Simulation summary

According to r2SCAN, Pd7GaAs2 (space group I4/mmm) has an interband ε<sub>2</sub> at 3 eV of 11 and an interband ε<sub>2</sub> at 5 eV of 6.2.

According to r2SCAN, A15 Mo<sub>3</sub>Pt (-1% (001) biaxial strain) has a density of 13.08 g/cc, an average nearest-neighbour interatomic distance of 2.548 angstrom, a minimum distance from Mo to its nearest neighbors of 2.457 angstrom, a maximum first-shell bond length around molybdenum of 3.065 angstrom and a strain component in the direction normal to (001) of 0.693 %.

At the r2SCAN level, AgP<sub>3</sub>S<sub>6</sub> (space group P2/c, monoclinic) shows an E<sub>form</sub> of -0.19 eV atom⁻¹.

According to HSE06, MnInAl<sub>2</sub> (space group I4/mmm, tetragonal) has an E<sub>form</sub> of 0.05 eV atom⁻¹.

According to PBEsol+DMFT, ZrWTiN<sub>2</sub> (space group Cc, monoclinic) has a theoretical E<sub>gap</sub> of 0.00 eV.

According to r2SCAN, Y<sub>3</sub>SnS<sub>2</sub> (space group P-3m1, trigonal) has a width of the hyperbolic frequency range of 0.00 eV and an average interband dielectric loss factor ε″ over the 800–2500 nm band of 28.

According to HSE06 + spin-orbit coupling, Zn<sub>0.8125</sub>Mg<sub>0.1875</sub>S<sub>0.125</sub>Se<sub>0.875</sub>/Al<sub>0.25</sub>In<sub>0.75</sub>P, (110) orientation, at the in-plane lattice constant of GaAs (remark: this method failed a lab check: barrier for electrons) has a conduction band offset ΔE<sub>c</sub> (positive if lower in Zn<sub>0.8125</sub>Mg<sub>0.1875</sub>S<sub>0.125</sub>Se<sub>0.875</sub>) of 0.031 eV.

According to r2SCAN, Ti<sub>2</sub>PdPtGe<sub>2</sub> (space group Pm, monoclinic) has an E<sub>form</sub> of -0.82 eV atom⁻¹.

At the WC level, In<sub>8</sub>Sn<sub>3</sub>(110) surface (space group C2/m, monoclinic) (slab thickness = 13.0 Å) shows a work function Φ of 3.80 eV.

According to r2SCAN, Ca<sub>3</sub>ZrZn<sub>4</sub> (space group P4/mmm, tetragonal) (remark: metallic, and in good metals electrons carry most of the heat) has a bulk/shear modulus ratio of 1.56, a longitudinal sound velocity of 4.57 km/s, a shear sound velocity of 2.69 km/s, an average elastic wave velocity v<sub>m</sub> of 2.98 km/s, a T<sub>D</sub> of 314 K and a minimal lattice thermal conductivity (k<sub>min</sub>) of 0.70 W/mK.

At the r2SCAN level, La<sub>2</sub>TiPd<sub>3</sub>As<sub>4</sub> (space group P-4m2, tetragonal) shows a La 5d orbital occupancy per atom of 2.1, an occupied La 5d band centre relative to E<sub>F</sub> of -3.07 eV, a La 4f orbital occupancy per atom of 0.2, an occupied La 4f band centre relative to E<sub>F</sub> of -2.04 eV, a Ti 3d orbital occupancy per atom of 2.9 and an occupied Ti 3d band centre relative to E<sub>F</sub> of -1.74 eV.

At the rVV10 level, C<sub>9</sub>H<sub>11</sub>NO<sub>3</sub> (space group P1, triclinic) shows a volume per atom of 9.0 Å³ per atom. As measured, it has a volume of 9.32 Å³/atom (173 K, diffraction).

According to r2SCAN, Gd<sub>3</sub>Pt<sub>2</sub>In<sub>3</sub> (space group P-62m, hexagonal) has an electric field gradient (EFG) V<sub>zz</sub> at gadolinium nuclei of 11.7 ×10²¹ V/m², a Gd quadrupolar asymmetry parameter η<sub>Q</sub> of 0.13, a magnitude of e²qQ/h at the Gd site of 359 MHz, a frequency of the uppermost Gd NQR line of 180 MHz, an electric field gradient (EFG) V<sub>zz</sub> at indium nuclei of -10.2 ×10²¹ V/m² and an In quadrupolar asymmetry parameter η<sub>Q</sub> of 0.48.

At the r2SCAN level, Ca<sub>2</sub>MgIr<sub>2</sub> (space group Immm, orthorhombic) shows an E<sub>coh</sub> with spin-orbit coupling of 4.15 eV atom⁻¹.

According to r2SCAN+rVV10, a TiS<sub>3</sub>(10-1)/CuRhO<sub>2</sub>(10-14) stack has a work of interfacial separation of 0.74 J/m², a shortest interfacial contact distance of 2.14 angstrom and an interface dipole potential step ΔV of -0.51 eV.

At the r2SCAN + spin-orbit coupling level, Sr2CoPtN (space group P4/mmm) shows a Co orbital moment for magnetization along the c axis of 0.039 Bohr magnetons and a Co orbital magnetic moment (spin quantization axis along b) of 0.064 Bohr magnetons.

According to PBEsol, V4C3 (space group Cmmm) has an electron-phonon resistivity at 300 K of 24.8 μΩ-cm.

At the MS-B86bl level, a neutral missing In atom (site 2 of 4) in In<sub>4</sub>N<sub>3</sub>As (space group P3m1, trigonal) (32-atom cell, μ<sub>i</sub> = μ<sub>i</sub>(pure element)) (remark: doubtful) shows a defect formation enthalpy ΔH<sub>f</sub> of 3.00 eV.

According to r2SCAN + spin-orbit coupling, AgSn<sub>2</sub>As<sub>3</sub> (space group Cc, monoclinic) (remark: The undoped crystal's own electrons and holes change the coefficient by 10 μV/K or more up to 10¹⁹ per cm³ at 300 K, up to 10²⁰ at 600 K and up to 10²⁰ at 900 K, and the second set's often at heavier doping and lower temperature too. Those values, of which some even have their sign reversed, hang on the overlap, and on giving electrons and holes the same relaxation time. r2SCAN can close a real gap. HSE06 gives these bands a gap of 0.04 eV) has an intrinsic electrical conductivity divided by the relaxation time at 300 K of 3.3 ×10¹⁸ per Ω m s, an intrinsic electrical conductivity divided by the relaxation time at 600 K of 6.8 ×10¹⁸ per Ω m s and an intrinsic electrical conductivity divided by the relaxation time at 900 K of 12 ×10¹⁸ per Ω m s.

At the PBEsol level, Sn<sub>2</sub>Sb<sub>2</sub>Te<sub>5</sub> (space group Cm, monoclinic) shows an E<sub>form</sub> of -0.15 eV atom⁻¹.

According to r2SCAN, Na<sub>2</sub>Zn<sub>2</sub>Si<sub>2</sub>O<sub>7</sub> (space group Ama2, orthorhombic) has an rms displacement u<sub>rms</sub> of Na along [100] at T = 298 K of 0.115 angstrom, an rms displacement of Na along the b axis at 298 K of 0.139 angstrom, a root mean square atomic displacement (Na, ∥ c, 298 K) of 0.114 angstrom, an rms displacement u<sub>rms</sub> of Zn along [100] at T = 298 K of 0.092 angstrom, an rms displacement of Zn along the b axis at 298 K of 0.085 angstrom and a root mean square atomic displacement (Zn, ∥ c, 298 K) of 0.085 angstrom.

At the PBEsol level, Hg<sub>4</sub>TeSe<sub>3</sub> (space group P-43m, cubic) shows a transverse sound velocity v<sub>t</sub> of the polycrystalline aggregate of 1.312 km/s and a θ<sub>D</sub>^el of 141.3 K.

According to vdW-DF3-opt2, ZnAl<sub>5</sub> (space group P-3m1, trigonal) has a volume per atom of 16.1 Å³ per atom.

According to r2SCAN, RbNa<sub>2</sub>BO<sub>3</sub> (space group Pmmn, orthorhombic) has a mean Rb on-site force constant of 46 N/m, a mean Na on-site force constant of 69 N/m, a mean B on-site force constant of 595 N/m and a mean O on-site force constant of 270 N/m.